According to BLYP, Al4N2PSb (space group Pm) (+1% uniaxial strain along [001]) has a density of electronic states g(E) within roughly 0.2 eV on either side of the Fermi level of 0.119 states/eV per atom, an E(ε) − E(0) of 0.560 meV atom⁻¹ and a stress along the uniaxial loading direction (positive for tension) of 1.157 GPa.

According to r2SCAN meta-GGA, Mg2Ru5GeB2 (space group P4/mbm) has a calculated E_gap of 0.0 eV.

According to PET-MAD-S 1.6+D3(BJ) (machine-learned potential), ScSiSe3 (space group R-3) ((0001) in-plane biaxial strain of +4.5%) has an E(ε) − E(0) of 35.70 meV atom⁻¹ and an avg. in-plane stress (+ = tension) of 5.048 GPa.

According to r2SCAN+rVV10, LaFe2P2 (space group I4/mmm) (at a pressure of 6 GPa) has a density of electronic states g(E) within roughly 0.2 eV on either side of the Fermi level of 0.651 states/eV per atom.

According to r2SCAN meta-GGA, SrVNiAs2 (space group I-4m2) (remark: without LO-TO splitting) has a highest phonon wavenumber at q = 0 (without LO–TO splitting) of 317 cm⁻¹.

At the HSE06 + spin-orbit coupling level, the ZnCdSe (Zn fraction 0.3125)/Zn0.25Cd0.125Mg0.625Se heterojunction, strained to InP (001) shows a conduction band step from Zn0.3125Cd0.6875Se to Zn0.25Cd0.125Mg0.625Se of 0.729 eV, a valence band step from Zn0.25Cd0.125Mg0.625Se to Zn0.3125Cd0.6875Se of 0.532 eV, a calculated band gap Eg of Zn0.3125Cd0.6875Se of 1.56 eV and a calculated band gap Eg of Zn0.25Cd0.125Mg0.625Se of 2.82 eV.

According to r2SCAN meta-GGA, a neutral tellurium-site vacancy (next to 3 Ag and 3 Sb) in silver antimony telluride (space group P-3m1) (36-atom simulation cell, with respect to the elemental phases) has an energy of formation of -0.4 eV.

According to r2SCAN meta-GGA, Mn3Pd12As (space group P4/mmm) has a magnetization M of 0.9 Bohr magnetons per atom.

According to r2SCAN meta-GGA, Ta6MoW4Ni (space group Imm2) has a volume per atom of 16 Å^3/atom.

At the r2SCAN meta-GGA level, Sr2Mg2Pt (space group C2/c) shows a mean Bader basin volume V_Bader of Sr of 23.9 Å3, a mean Bader basin volume V_Bader of Mg of 22.9 Å3 and a mean Bader basin volume V_Bader of Pt of 54.1 Å3.

According to r2SCAN meta-GGA, Zr6ZnS2 (space group Pnnm) has a volume per atom of 19 Å^3/atom.

At the r2SCAN + spin-orbit coupling level, KGe3As3 (space group Pnma) shows a valence-band spin-splitting energy of 0.00 meV, a valence-band spin-splitting coefficient α of 0.00 eV Å, a conduction-band spin splitting Δc of 0.00 meV and a k-linear conduction-band spin-splitting coefficient of 0.00 eV Å.

According to r2SCAN meta-GGA, GaLa on top of a-ZrO2 (remark: a learned potential made the glass; this method failed a lab check: effective work function on HfO₂) has an effective work function of 3.58 eV.

According to r2SCAN+rVV10 shifted to the HSE06 gap, Tl2Ac2NpS6 (space group C2/m) has a refractive index n (λ → ∞) of 2.34, an optical permittivity ε_opt of 5.49, a real refractive index (589 nm) of 2.49, a Δn(λ → ∞) of 0.080, a birefringence at 589 nm of 0.102 and a photon energy at which the direct absorption coefficient reaches 1 μm⁻¹ of 2.56 eV.

According to r2SCAN+rVV10, KCdGeBr5 (space group C2/c) has a first-neighbor distance r(Cd–Br) of 2.59 Å, a first-neighbor distance r(Ge–Br) of 2.72 Å and a first-neighbor distance r(K–Br) of 3.24 Å.

At the r2SCAN meta-GGA level, Cr3RuN (space group Pm-3m) shows a formation energy per atom of -0.2 eV atom⁻¹.

At the r2SCAN+rVV10 level, a ZnGa2S4 (100)/WO3 (001) stack shows a work of separation of 0.138 J/m^2, a minimum distance across the interface d_min of 1.60 Å and an interface dipole barrier of -1.44 eV.

According to HSE06 + spin-orbit coupling, Ge0.9375Sn0.0625/ZnSe on Ge0.9375Sn0.0625(110) (remark: this method failed a lab check: barrier for electrons) has a conduction band step from Ge0.9375Sn0.0625 to ZnSe of 0.140 eV.

According to r2SCAN+rVV10 and r2SCAN, BaCaCdSb2 (space group Cmc21) has a Fröhlich polaron constant α of conduction electrons of 0.677, a polaron binding energy E_pol (electron) of 12 meV, a polaron effective mass m*p (electron) of 0.34 m₀, a hole Fröhlich coupling constant of 0.579, a h⁺ polaron binding energy of 11 meV and a polaronic hole mass of 0.29 m₀.

According to r2SCAN meta-GGA, Ti4TaRu (space group C2/m) has an elastic tensor component C44 of 62.9 GPa, an elastic tensor component C55 of 55.7 GPa, an elastic tensor component C66 of 73.2 GPa, an elastic tensor component C15 of 0.7 GPa, an elastic tensor component C25 of -11.1 GPa and an elastic tensor component C35 of -3.5 GPa.

According to r2SCAN meta-GGA, YPtZn (space group Cmcm) has an Y 4d partial density of states at the Fermi level per eV per Y atom of 0.69, a Pt 5d partial density of states at the Fermi level per eV per Pt atom of 0.13 and a Zn 3d partial density of states at the Fermi level per eV per Zn atom of 0.007.

At the HSE06+BSE level, 2H delafossite copper aluminum oxide shows a lowest direct exciton binding energy of 0.588 eV, a lowest bright exciton energy of 3.582 eV and a real part of the complex refractive index at 589 nm with excitonic effects of 2.460.

Experiment gives CdTe (P63mc) a band gap of 1.47 eV (film, UV-Vis absorption). Experiment gives CdTe (wurtzite, P63mc) a band gap of 1.53 eV (nanostructure, micro-photoluminescence). According to GW (G₀W₀@r2SCAN), wurtzite cadmium telluride (space group P63mc) has a calculated smallest direct band-gap energy Eg,dir of 1.86 eV, a VBM quasiparticle weight Z of 0.77, a QP renormalization factor Z_CBM of 0.80, a calculated Eg (with SOC) of 1.59 eV and a calculated lowest direct bandgap including spin-orbit interaction of 1.59 eV.

According to r2SCAN shifted to the HSE06 gap + spin-orbit coupling, Ra2PbSe3 (space group Immm) has a refractive index n (λ → ∞) of 2.66, an optical permittivity ε_opt of 7.07, a real refractive index (589 nm) of 3.37, a Δn(λ → ∞) of 0.185, a birefringence at 589 nm of 1.044 and a photon energy at which the direct absorption coefficient reaches 1 μm⁻¹ of 2.17 eV.